First-principles data

Task: estimate the r2SCAN+U shifted to the HSE06 gap result for PbCrSbO6 (No. 163).
Answer: ordinary refractive index at 589 nm 2.51 and refractive index n in the crystallographic c direction at λ = 589 nm 2.50

Task: estimate the r2SCAN meta-GGA result for TiWRh6 (P-6m2).
Answer: C11 488 GPa, C12 178 GPa, C13 171 GPa, C33 537 GPa and C44 118 GPa

Task: estimate the HSE06 hybrid DFT result for AgIn2AsS2 (No. 119).
Answer: computed min. direct gap 0.80 eV

Task: estimate the r2SCAN+rVV10 result for Cd5Te4S (11-23) (No. 160).
Answer: surface energy per unit area 0.4 J/m²

In experiments on Nb3Rh (Pm-3n), the volume is 16.73 Å³/atom (diffraction).
Q: What does r2SCAN meta-GGA give for Nb3Rh (Fm-3m)?
A: The cell volume per atom is 17 Å^3/atom.

Q: What does r2SCAN meta-GGA give for Li2NpS3 (No. 12)?
A: The conduction-band effective mass at 4° from the a axis is 37 mₑ and the electron effective mass along b is 41 mₑ.

Q: What does PBEsol, with the gap widened to HSE06's give for ScTeI (No. 59) (carriers: electrons)?
A: The ε∞ (scissor-corrected to the HSE06 gap) is 7.4 and the static dielectric constant with the band gap corrected to the HSE06 value is 17.3.

Task: estimate the r2SCAN meta-GGA result for HgPdF5 (No. 15).
Answer: maximum spin moment within an atomic sphere 0.48 Bohr magnetons and energy of the most stable non-altermagnetic spin configuration with respect to the most stable altermagnetic one -1.7 meV per magnetic atom

Task: estimate the py-sc-fermi, on r2SCAN's energies with HSE06's band edges result for wolframite-type MgWO4 (P2/c) (put: Na, on: Mg, density: 19, kelvin: 700, level: hse06-edges).
Answer: base-10 logarithm of the hole carrier concentration per cubic centimeter at 700 K 7.2 and EF − EV at 700 K 1.96 eV

Q: What does r2SCAN meta-GGA give for Ca2AuSn2 (C2/m)?
A: The mean imaginary dielectric constant ε₂ due to interband transitions at wavelengths of 800 to 2500 nm is 12.

Task: estimate the r2SCAN meta-GGA result for Zr2Cu2GeSiP2 (No. 115).
Answer: mean Bader atomic volume of zirconium 13.5 Å^3, mean Bader atomic volume of copper 11.3 Å^3, mean Bader atomic volume of germanium 18.8 Å^3, mean Bader atomic volume of silicon 17.6 Å^3 and mean Bader atomic volume of phosphorus 18.8 Å^3

Task: estimate the HSE06 + spin-orbit coupling result for electrons in Ba3AlSb3 (Cmce).
Answer: Seebeck coefficient α for a doping density of 1e+18/cm³ at 900 K -365 μV/K, Seebeck coefficient α for a doping density of 1e+19/cm³ at 900 K -387 μV/K and Seebeck coefficient α for a doping density of 1e+20/cm³ at 900 K -208 μV/K

Q: What does DFT-LDA give for C5H5BrClN (Pca21) (at 1.5 GPa) (remark: doubtful)?
A: The hole effective mass (harmonic mean over directions) is 3.271 mₑ.

Task: estimate the HSE06 hybrid DFT result for Y substituting for Hf (site 2 of 3) in Hf3TaAl2C2 (P3m1) (1 in 12).
Answer: electronic density of states near the Fermi level (within about 0.4 eV) 0.280 states/eV per atom

When Tl2SiF6 (Fm-3m) is measured, the refractive index is 1.546 (powder, at 589 nm, grain immersion in white light).
Q: What does r2SCAN meta-GGA give for Tl2SiF6 (No. 225)?
A: The optical permittivity ε_opt is 2.54, the ε_ion is 9.67, the refractive index n is 1.59, the optical anisotropy Δn is 0.000, the below-bandgap Fresnel reflectance is 0.052 and the electronic polarizability volume is 12.2 Å³ per formula unit.

Q: What does r2SCAN meta-GGA give for Pd3Pt4Sb (No. 139) (remark: metallic, and in good metals electrons carry most of the heat)?
A: The B/G ratio is 5.10, the compressional wave velocity is 4.05 km/s, the sound velocity vT (shear mode) is 1.60 km/s, the mean acoustic wave velocity is 1.81 km/s, the Debye temperature is 215 K and the minimum lattice thermal conductivity κ_min is 0.64 W/m·K.